Crystal, Space group, measured, Method, Result
Heusler Ru2MnSi, Fm-3m, -, SCAN, spin moment per Mn atom 3.21 μ_B
Heusler Mn2VAl, -, "ordered moment = 1.5 μB (for Mn, give or take 0.3, by neutron diffraction), ordered moment = 0.9 μB (for V, by neutron diffraction)", B3LYP, spin moment per Mn atom 3.71 μ_B; spin moment per V atom 2.38 μ_B